Calculated properties

HSE06 hybrid DFT run on orthorhombic indium(III) oxide in Pbcn, +1.5% (010) biaxial strain (remark: without LO-TO splitting) finished: highest zone-center phonon = 608 cm-1 [measured: unstrained In2O3 (cubic bixbyite, Ia-3): highest zone-centre phonon 636.2 cm⁻¹ (single crystal, 10 K, Raman spectroscopy)]
r2SCAN+rVV10 run on monoclinic Sn(SO4)2·2H2O in P2_1/c finished: calculated least direct gap = 4.61 eV, calculated band gap with spin-orbit coupling = 4.55 eV
HSE06 + spin-orbit coupling run on β-molybdenum digermanide in I4/mmm finished: undoped Seebeck coefficient (a, 300 K) = 13 μV/K, undoped Seebeck coefficient (a, 600 K) = 23 μV/K, undoped Seebeck coefficient (a, 900 K) = 29 μV/K, undoped Seebeck coefficient (c, 300 K) = -16 μV/K, undoped Seebeck coefficient (c, 600 K) = -46 μV/K, undoped Seebeck coefficient (c, 900 K) = -81 μV/K
r2SCANh run on defect chalcopyrite HgGa2Se4 in I-4 finished: formation energy = -0.64 eV/atom
r2SCAN with HSE06 band edges run on cubic spinel zinc thioaluminate, Al interstitial (Al_i), growth conditions giving the lowest defect formation energy finished: formation energy with Fermi level at valence band top (charge +3) = -2.90 eV, formation energy with Fermi level at valence band top (charge +1) = 1.50 eV, formation energy with Fermi level at valence band top (charge 0) = 4.20 eV, formation energy with Fermi level at valence band top (charge -1) = 7.26 eV
r2SCANh run on trigonal Sc2MoO6 in P321 (remark: without LO-TO splitting) finished: highest zone-center phonon = 836 cm-1
r2SCAN meta-GGA run on orthorhombic CaLaCuSi3 in Fmmm finished: resistivity at 300 K (a) = 44 μΩ cm, resistivity at 300 K (b) = 92 μΩ cm, resistivity at 300 K (c) = 32 μΩ cm
r2SCAN+rVV10 shifted to the HSE06 gap run on BaLaAuTe2S in Cmcm finished: calculated onset above band gap = 0.56 eV, onset of direct absorption at 10 per μm = 2.53 eV, direct absorption at 589 nm = 2.3 per μm, efficiency of an ideal solar cell 0.5 μm thick by direct absorption = 16.9 %
r2SCAN meta-GGA run on hexagonal Sc3PdZn3Ge2 in P-62m finished: absorption of a small sphere in water (400 to 700 nm) = 12 μm²/μm³, absorption of a small sphere in water (700 to 1350 nm) = 5.5 μm²/μm³
r2SCAN+U run on tetragonal LiAc2CoO6 in I4/mmm finished: electrons per atom (filled shells, Co 3d) = 6.7, band centre from the valence band top (filled shells, Co 3d) = -4.73 eV, electrons per atom (filled shells, Ac 6d) = 1.0, band centre from the valence band top (filled shells, Ac 6d) = -2.41 eV, electrons per atom (filled shells, Ac 5f) = 0.4, band centre from the valence band top (filled shells, Ac 5f) = -2.09 eV
r2SCAN meta-GGA run on orthorhombic La3IrSn in Pnma finished: states at the Fermi level per eV per atom of its element (La 5d) = 0.75, states at the Fermi level per eV per atom of its element (La 4f) = 0.070, states at the Fermi level per eV per atom of its element (Ir 5d) = 0.12, states at the Fermi level per eV per atom of its element (Sn 5s) = 0.018, states at the Fermi level per eV per atom of its element (Sn 5p) = 0.34
r2SCAN meta-GGA run on Zr2VZnN in P4/mmm finished: electrons per atom (filled shells, Zr 4d) = 3.1, band centre from the Fermi level (filled shells, Zr 4d) = -2.21 eV, electrons per atom (filled shells, V 3d) = 3.7, band centre from the Fermi level (filled shells, V 3d) = -1.77 eV, electrons per atom (filled shells, Zn 3d) = 9.9, band centre from the Fermi level (filled shells, Zn 3d) = -7.10 eV
r2SCAN meta-GGA run on tetragonal Sr2Pd3AlGe4 in P-4m2 finished: unscreened plasma energy of free electrons = 4.80 eV, least unscreened plasma energy over polarisations = 3.26 eV, lowest plasmon = 13.21 eV, plasmonic quality −ε1/ε2 at 633 nm = 0.54, sunlight absorbed by an opaque piece = 39 %, daylight through a 10 nm film = 43 %
r2SCAN meta-GGA run on tetragonal YCuGa5 in P4/mmm finished: colour CIELAB (L*) = 86, colour CIELAB (a*) = -2, colour CIELAB (b*) = -1, colour CIELAB (C*) = 2
r2SCAN meta-GGA run on orthorhombic Hf2Fe2Zn in Immm finished: calculated band gap with spin-orbit coupling = 0.00 eV
r2SCAN meta-GGA run on vysotskite (palladium(II) sulfide) in P4_2/m finished: magnetic moment = 0.00 μB/atom
r2SCAN meta-GGA run on rhombohedral Sr3YRhO6 in R-3c finished: rms displacement at 298 K (Sr, c) = 0.075 Å, rms displacement at 298 K (Sr, perpendicular to c) = 0.075 Å, rms displacement at 298 K (Y, c) = 0.058 Å, rms displacement at 298 K (Y, perpendicular to c) = 0.066 Å, rms displacement at 298 K (Rh, c) = 0.052 Å, rms displacement at 298 K (Rh, perpendicular to c) = 0.057 Å
SCAN run on tetragonal LaCu4Ag2 in I4/mmm finished: density of states within about 0.2 eV of the Fermi level = 0.603 states/eV per atom
r2SCAN meta-GGA run on rhombohedral Sc8Ge3BiTe4 in R-3m finished: reflectance (450 nm) = 39 %, reflectance (550 nm) = 39 %, reflectance (633 nm) = 46 %, reflectance (650 nm) = 47 %
r2SCAN meta-GGA run on tetragonal sodium europium molybdate in I-4 finished: bulk over shear modulus = 2.09, longitudinal sound speed = 4.90 km/s, transverse sound speed = 2.65 km/s, mean sound speed = 2.96 km/s, Debye temperature = 375 K, minimum lattice thermal conductivity = 1.0 W/(m K)
PET-OMat-S (machine-learned potential) run on rhombohedral Hg4Mg3Se2Te5 in R3m finished: elastic constant C44 = 10.32 GPa, Poisson's ratio (Hill average) = 0.342, longitudinal speed of sound in a polycrystal = 2.995 km/s, transverse speed of sound in a polycrystal = 1.468 km/s, elastic Debye temperature = 151.7 K
r2SCAN meta-GGA run on 12R-Cs2NaAlF6 finished: bulk over shear modulus = 1.95, longitudinal sound speed = 3.99 km/s, transverse sound speed = 2.20 km/s, mean sound speed = 2.45 km/s, Debye temperature = 288 K, minimum lattice thermal conductivity = 0.73 W/(m K)
r2SCAN meta-GGA run on hexagonal La2O3 in P-3m1, N on O's site next to Zr on La's site finished: binding energy (positive if they attract) (N_O(-1) + Zr_La(+1) → N_O–Zr_La(0)) = 0.51 eV, binding energy (positive if they attract) (N_O(-1) + Zr_La(-1) → N_O–Zr_La(-2)) = 0.23 eV
r2SCAN+rVV10 with HSE06 band edges run on InAs (111)A/MgB4 (100) finished: valence offset (film less substrate) = -1.10 eV, conduction offset (film less substrate) = -1.48 eV